We ran PET-OMat-S (machine-learned potential) on orthorhombic LaNi2Si in #59 and found that its average volume per atom is 17.6 Å³/atom. Experiment gives LaNi2Si (R-3m) a volume of 17.63 Å³/atom (293 K, diffraction).
When RbFe2Te3 in Cmcm is calculated with r²SCAN, the average volume per atom is 32.9 Å³/atom.
When monoclinic MnNi2 in #12 is calculated with r2SCAN with spin–orbit coupling, the spin magnetization μ₀M is 1.68 T.
We ran r²SCAN on monoclinic BaCa2F7 in #12 and found that its ⟨V_Bader⟩(Ba) is 21.0 Å^3, its ⟨V_Bader⟩(Ca) is 11.7 Å^3 and its ⟨V_Bader⟩(F) is 14.0 Å^3.
We ran r²SCAN on the point defect Sb_Sn (site 4 of 5) in trigonal Sn5Ge3Si4 in #156 (6.67% Sb) (remark: doubtful) and found that its cell spin magnetic moment is 0.434 Bohr magnetons and its maximum spin magnetic moment on a single atom is 0.031 Bohr magnetons.
We ran HSE06 with spin–orbit coupling on holes in Si2ON2 in Cmc21 and found that its maximum PF/τ at room temperature is 7.9 ×10¹⁰ W/(m K² s), its maximum PF/τ at 600 K is 23 ×10¹⁰ W/(m K² s) and its maximum PF/τ at 900 K is 36 ×10¹⁰ W/(m K² s).
When tetragonal YAgOSe in #129 is calculated with r²SCAN, the average LO phonon energy is 29 meV.
When orthorhombic Pr2SiO4Te is calculated with r²SCAN, the electron effective mass along c is 0.61 mₑ, the electron mass parallel to the b-axis is 0.76 mₑ and the a-axis electron effective mass is 4.9 mₑ.
When orthorhombic Ta5Al3 in #65 is calculated with r²SCAN, the ⟨V_Bader⟩(Ta) is 19.1 Å^3.
When holes in Li2In2SiS6 in Cc is calculated with r2SCAN with spin–orbit coupling, the thermopower S with 1e+18 carriers/cm³ at room temperature is 591 uV/K, the thermopower S with 1e+19 carriers/cm³ at room temperature is 395 uV/K, the thermopower S with 1e+20 carriers/cm³ at room temperature is 217 uV/K and the thermopower S with 1e+21 carriers/cm³ at room temperature is 76 uV/K.
When tetragonal SrMnIrSi2 in #119 is calculated with r²SCAN, the volume-normalized absorption cross section of a small nanosphere in water (400–700 nm) is 16 μm²/μm³ and the volume-normalized absorption cross section of a small nanosphere in water (700–1350 nm) is 6.8 μm²/μm³.
When monoclinic Na2TlPuO6 in #14 is calculated with r²SCAN, the highest spin moment in any atom-centred sphere is 1.06 Bohr magnetons and the energy by which the best altermagnetic configuration is favored over the best non-altermagnetic one is -0.7 meV per magnetic atom.
We ran r²SCAN on L-LiTa3O8 and found that its highest LO frequency of the IR-active modes is 927 1/cm.
We ran r²SCAN on orthorhombic Sr2PdF6 in #64 and found that its ⟨V_Bader⟩(Sr) is 16.4 Å^3, its ⟨V_Bader⟩(Pd) is 17.5 Å^3 and its ⟨V_Bader⟩(F) is 14.8 Å^3.
When hexagonal AgCu5 in #189 is calculated with BEEF-vdW, the E_form is 0.07 eV per atom.
We ran rev-vdW-DF2 on orthorhombic Mg2Rh5B4 in #69 (remark: doubtful: it includes the strain energy of another functional's geometry) and found that its E_form is -0.33 eV per atom.
We ran r²SCAN on Sc3Cu8 in C2/m and found that its DOS at the Fermi level is 0.45 per eV per atom.
When monoclinic Pb3Bi(PO4)3 in #9 is calculated with optB86b-vdW, the theoretical bandgap is 3.75 eV.
When orthorhombic BaSn4 in #63 is calculated with r²SCAN, the interband ε2 at 3 eV is 9.8 and the interband ε2 at 5 eV is 4.6.
When RbKAl2Br8 in R-3 is calculated with r2SCAN+rVV10, the occupied Br 4p band center relative to the valence band maximum is -1.16 eV.
We ran r²SCAN on rhombohedral SrPd4CuSn2 in #166 and found that its volume-normalized absorption cross section of a small nanosphere in water (400–700 nm) is 32 μm²/μm³ and its volume-normalized absorption cross section of a small nanosphere in water (700–1350 nm) is 4.8 μm²/μm³.
When Cu4TeSeS2 in I-4 is calculated with r²SCAN, the modulus of elasticity in shear is 13.5 GPa, the tensile modulus is 38.3 GPa, the lateral contraction ratio ν is 0.42, the mass per unit volume is 5.55 g/cc, the hydrostatic bulk modulus is 80.1 GPa and the A^U is 1.7.
We ran r²SCAN on tetragonal Ta2NbGa in #123 and found that its ρλ product along the least favorable axis is 17.2 ×10⁻¹⁶ Ω m².
When tetragonal MgO in #136 (-0.5% uniaxial strain along [110]) is calculated with r²SCAN (remark: doubtful: differences from other cells or methods may come from unequal k-meshes, smearings or other settings), the lowest Γ-point phonon frequency excluding acoustic modes (imaginary reported as negative) is 127.2 1/cm.
When monoclinic WPO4F in #15 (+1% biaxial strain in the (001) plane) is calculated with r²SCAN, the maximum first-shell bond length around tungsten is 2.003 Å and the relative change in the (001) interplanar spacing is -0.610 %.
When a monoclinic Zn2Sn2As3P(20-1) slab in #5 is calculated with r2SCAN+rVV10 (remark: may be polar), the E_surf is 0.99 J m-2.
When orthorhombic SbAsTe3 in #62 is calculated with r2SCAN+rVV10, the B0 is 26 GPa.
When the point defect Ba_i in rhombohedral Ba3Al3As5 in #167 is calculated with HSE (remark: further charges may be stable), the charge-state transition level (+/2+) referenced to the VBM is 1.17 eV and the charge-state transition level (+/2+) under the CBM is 0.78 eV.
We ran HSE12+SOC on tetragonal AgSnBi in #131 (remark: doubtful: it includes the strain energy of another functional's geometry) and found that its energy relative to the F-43m ordering is -7.683 meV/atom.
We ran GGA-PBEsol on rhombohedral KLaIn2Cl6 in #146 and found that its B0 is 13 GPa.
When hexagonal Zr4C2PS in #187 is calculated with r²SCAN, the elastic constant C11 is 317 GPa, the elastic constant C12 is 91.5 GPa, the elastic constant C13 is 106 GPa, the elastic constant C33 is 347 GPa and the elastic constant C44 is 144 GPa.
We ran PET-OMAD-S (machine-learned potential) on tetragonal Au2CuIn in #119 and found that its average volume per atom is 16.5 Å³/atom.